First-principles data

Formula & Space group & System & Theory & Remark & Result & experiment \\
\hline
orthorhombic PdPrSn & Pnma & - & DFT-r2SCAN & 4f moments left out & net magnetization 0.00 Bohr magnetons per atom & - \\
orthorhombic C4MnY2 & Ibam & - & DFT-r2SCAN & - & net magnetization 0.00 Bohr magnetons per atom & - \\
rhombohedral CsIO3 & R3m & - & revPBE & - & cell volume per atom 25.6 Å³/atom & volume = 20.37 Å³/atom (296 K, diffraction) \\
rhombohedral Ag2Nb4O11 & R3c & - & DFT-r2SCAN & - & conduction-band Fröhlich electron–phonon coupling constant 3.28; stabilisation energy of the electron polaron 237 meV; mean polar LO phonon energy 70 meV & - \\
K2GeSe3 & P-1 & Ba on K's site, site 2i at 0.1 0.2 0.12 & r2SCAN+rVV10 with HSE06 band edges & - & unpaired-electron count n_unp at a net charge of +1 0.00; unpaired-electron count n_unp at a net charge of 0 1; unpaired-electron count n_unp at a net charge of -1 0.00 & - \\
rhombohedral C4NO3Ti8 & R-3m & - & DFT-r2SCAN & - & K_0 251 GPa & - \\
m-LaNbO4 & - & cerium dopant on a lanthanum site, in the growth that favours it most & r2SCAN with HSE06 band edges & - & formation energy with the Fermi level at midgap -0.07 eV & - \\
triclinic CrLi4O12Te2V & P1 & - & DFT-r2SCAN & - & formation energy from the elements -1.88 eV/atom & - \\
InGaSb2(112) [zincblende (110)] deposited on Y2O3(110) & - & - & r2SCAN+rVV10 with HSE06 band edges & - & valence band lineup (InGaSb2 measured from Y2O3) 3.11 eV; conduction band lineup (InGaSb2 measured from Y2O3) -2.46 eV & - \\
tetragonal AgBO4Si & I-4 & - & DFT-r2SCAN & - & K_0 136 GPa & - \\
tetragonal SW2 & P4/nmm & - & rev-vdW-DF2 & - & lowest zone-center optical phonon frequency (negative if imaginary) 64.03 cm^-1 & - \\
rhombohedral O8RaRh4 & R-3m & - & DFT-r2SCAN & - & real part of the dielectric function at 633 nm 4.8; absorptive part ε_2 of the complex permittivity for 633 nm light 0.48 & - \\
orthorhombic AuCaPtSr & Amm2 & - & DFT-r2SCAN & - & width of the energy range where the principal components of Re ε differ in sign 0.00 eV; mean imaginary dielectric constant ε₂ due to interband transitions at wavelengths of 800 to 2500 nm 9.7 & - \\
tetragonal InRu2Y2 & P4/mbm & - & DFT-r2SCAN & - & N(E_F) 0.57 per eV per atom & - \\
monoclinic CGe3Si2 & Cm & - & PET-OMAD-S (machine-learned potential) & - & K_0 100 GPa & - \\
orthorhombic AsBa2GaGe & Pmmn & - & DFT-HSE06 & - & computed E_g (direct) 0.54 eV; computed band gap including spin-orbit coupling 0.11 eV; computed E_g^dir (with SOC) 0.52 eV & - \\
Fr3CsBr4Cl4 & Amm2 & - & DFT-HSE06 & - & computed smallest valence-to-conduction band gap at the same k-point 3.763 eV & - \\
Sr5Ir2Zn5 & C2/m & - & DFT-r2SCAN & - & modulus of rigidity 18.7 GPa; Young's modulus E 47.2 GPa; Poisson's coefficient ν 0.26; mass per unit volume 5.86 g/cm³; modulus of hydrostatic compression 32.6 GPa; elastic anisotropy (universal index) 0.29 & - \\
RuIn3(100) on top of SrO(100) & - & - & r2SCAN+rVV10 & - & work of separation W_sep 0.876 J m-2; shortest distance across the interface 2.29 Å; dipole potential step across the interface 2.58 eV & - \\
monoclinic Au3HfHgLi & Cm & - & MACE-MPA-0 (machine-learned potential) & doubtful: the cell and its end members may not have kept one structure & mixing energy relative to HfAu4Hg and HfLi4Hg in the C2/m structure -144.6 meV/atom & - \\
TiNiSi-type CoGeMn & - & - & DFT-r2SCAN & - & Δa/a_0 in percent at a ΔV/V_0 of 1% 0.57; percent change in lattice parameter b per 1% change in volume 0.33; axial strain ε_c (%) at a volume strain of 1% 0.11 & - \\
monoclinic La3O12Sc4Y & Pm & - & DFT-r2SCAN & - & c_v at 298 K 0.458 J/(g K) & - \\
trigonal CsF6HfLi & P-31c & - & DFT-r2SCAN & - & shortest Hf–F bond length 2.00 Å; shortest Li–F bond length 2.05 Å; shortest Cs–F bond length 3.00 Å & - \\
Pu2O2S & P-3m1 & - & DFT-PBEsol & - & net magnetization 2.00 Bohr magnetons per atom & - \\